At the PBEsol+D3 level, the Be2CdSe3(010) surface (Fdd2) (11.6 Å film) shows a surface ionisation energy of 5.72 eV.

According to HSE06, CaMgBiI (R-3m) has a calculated smallest direct band-gap energy Eg,dir of 2.13 eV, a calculated band gap with SOC of 1.27 eV and a calculated lowest direct bandgap including spin-orbit interaction of 1.53 eV.

According to PBEsol, Na2MnSnS4 (I-4) (+3% biaxial strain in the (001) plane) (remark: doubtful: it relaxed to a cell whose proportions differ from the given one's by over 8%) has a maximum zone-centre phonon frequency ω_max of the modelled cell of 339.7 cm⁻¹, a largest atomic spin magnetic moment of 4.055 μB, a strain energy of 2.679 meV/atom and a ⟨σ∥⟩ (tension positive) of 0.657 GPa.

At the r²SCAN+rVV10 shifted to the HSE06 gap level, ordered ZrBr1.5Cl0.5 (Pmn21) shows a refractive index n along [100] at λ = 589 nm of 3.11, a refractive index for 589 nm light polarised parallel to the b-axis of 3.29 and a RI at 589 nm (along c) of 2.37.

At the r²SCAN+rVV10 level, amorphous Ta71Y29 oxide (remark: a learned potential made the glass; this method failed its lab check; its conductivities tend to be low) shows an Allen–Feldman thermal conductivity κAF at T = 100 K of 0.370 W/m-K, an Allen–Feldman thermal conductivity κAF at T = 150 K of 0.499 W/m-K, an Allen–Feldman thermal conductivity κAF at T = 200 K of 0.591 W/m-K, an Allen–Feldman thermal conductivity κAF at T = 250 K of 0.658 W/m-K, an Allen–Feldman thermal conductivity κAF at T = 400 K of 0.769 W/m-K and an Allen–Feldman thermal conductivity κAF at T = 500 K of 0.806 W/m-K.

According to r2SCAN, MgPt4CuAl2 (R-3m) has an electric field gradient Vzz at Al of 0.12 ×10²¹ V/m², a quadrupole asymmetry parameter for aluminum of 0.00, an Al quadrupolar coupling constant CQ (absolute value) of 0.415 MHz and a highest-frequency Al NQR line of 0.125 MHz.

According to r²SCAN + spin-orbit coupling, MgCd2O3 (Cc) (remark: The undoped crystal's own electrons and holes change the coefficient by 10 μV/K or more up to 10¹⁸ per cm³ at 900 K, and the second set's often at heavier doping and lower temperature too. Those values hang on the gap, and on giving electrons and holes the same relaxation time. r2SCAN usually makes a gap too narrow. HSE06 gives these bands a gap of 2.01 eV) has an undoped Seebeck coefficient along the best-conducting direction at 600 K of -741 μV K⁻¹, an undoped Seebeck coefficient along the best-conducting direction at 900 K of -501 μV K⁻¹, a Seebeck coefficient α without doping (second most conductive axis, T = 600 K) of -733 μV K⁻¹, a Seebeck coefficient α without doping (second most conductive axis, T = 900 K) of -484 μV K⁻¹, an undoped Seebeck coefficient along the third-best conducting direction at 600 K of -779 μV K⁻¹ and an undoped Seebeck coefficient along the third-best conducting direction at 900 K of -519 μV K⁻¹.

According to EAM (force field), Ti2TaW5 (C2/m) has a lowest optical phonon frequency at Γ (imaginary shown as negative) of 98.37 cm⁻¹.

At the SG4 level, YCuGeS3 (P21/m) (on the lattice of YCuSnS3) shows a calculated minimum direct energy gap of 1.086 eV.

At the r2SCAN level, NaCuCl2 (Pnma) shows an average electron effective mass of 0.58 m_e.

At the r2SCAN level, NbFe4Si2 (P42/mnm) shows an ε2 at 0.5 eV excluding the intraband (Drude) term of 68, an ε2 at 0.75 eV excluding the intraband (Drude) term of 45, an ε2 at 1 eV excluding the intraband (Drude) term of 37, an ε2 at 1.25 eV excluding the intraband (Drude) term of 32, an ε2 at 1.5 eV excluding the intraband (Drude) term of 29 and an ε2 at 2 eV excluding the intraband (Drude) term of 24.

At the r²SCAN+U level, Y2CrSbO7 (Imma) (at 300 K) shows a phononic part of the thermal conductivity for heat flow along the crystallographic a axis of 3.7 W/m-K, a lattice thermal conductivity along the b axis of 4.3 W/m-K and a κL along c of 3.4 W/m-K.

At the r2SCAN level, Pd2CuAg (P4/mmm) shows a Cu quadrupolar coupling constant CQ (absolute value) of 5.50 MHz, a highest-frequency Cu NQR line of 2.75 MHz, an electric field gradient Vzz at Ag of -1.30 ×10²¹ V/m² and a quadrupole asymmetry parameter for silver of 0.00.

According to rigid-ion Morse (force field), rutile-type zirconium dioxide (P42/mnm) has an atomic volume of 12.8 A^3/atom. As measured, ZrO2 (P21/c) has a volume of 11.74 Å³/atom (diffraction).

According to r2SCAN, Mg8RuSn2 (Immm) has a Bader volume averaged over Mg sites of 7.9 Å³, a Bader volume averaged over Ru sites of 64.5 Å³ and a Bader volume averaged over Sn sites of 53.1 Å³.

At the r²SCAN+rVV10 level, P-3m1 NiTe2(0001) on Fm-3m HgF2(111) shows a smallest cross-interface atomic separation of 2.97 Å and an interfacial dipole of -1.58 eV.

According to r²SCAN+rVV10, Y4O (C2/c) has a heat of formation of -1.20 eV atom⁻¹.

At the r²SCAN+rVV10 level, K8Au2O3 (C2/m) shows a distance to the convex hull of 83 meV/atom, an atomization energy per atom of 2.65 eV atom⁻¹, a theoretical density of 3.10 g/cm^3 and a formation energy per atom including spin-orbit coupling of -0.820 eV atom⁻¹.

According to r2SCAN, pyrochlore-type Pd2In2O7 has an average phonon frequency of the Pd atoms of 278 cm⁻¹, an average phonon frequency of the In atoms of 151 cm⁻¹ and an average phonon frequency of the O atoms of 482 cm⁻¹.

According to r²SCAN with HSE06 band edges, Cd/AlGaN2(000-1) (remark: this method failed its lab check) has a Schottky barrier to the conduction band of 2.80 eV and a Schottky barrier to the valence band of 1.39 eV.

According to r²SCAN with HSE06 band edges, the point defect H_i in moskvinite-(Y) (KNa2YSi6O15) (in the growth that favours it most) has an E_form (EF at midgap) of 1.27 eV.

According to HSE06 + spin-orbit coupling, n-type carriers in ordered GeSe0.5S0.5 (Pmc21) has a thermopower at 600 K for a doping level of 1e+18 cm⁻³ of -659 μV K⁻¹, a thermopower at 600 K for a doping level of 1e+19 cm⁻³ of -461 μV K⁻¹, a thermopower at 600 K for a doping level of 1e+20 cm⁻³ of -266 μV K⁻¹ and a thermopower at 600 K for a doping level of 1e+21 cm⁻³ of -96 μV K⁻¹.

According to r²SCAN+rVV10, YFeB (P4/nmm) has a theoretical density of 5.47 g/cm^3.

At the HSE06 level, SrCuSi (P63/mmc) shows a calculated energy band gap of 0.00 eV.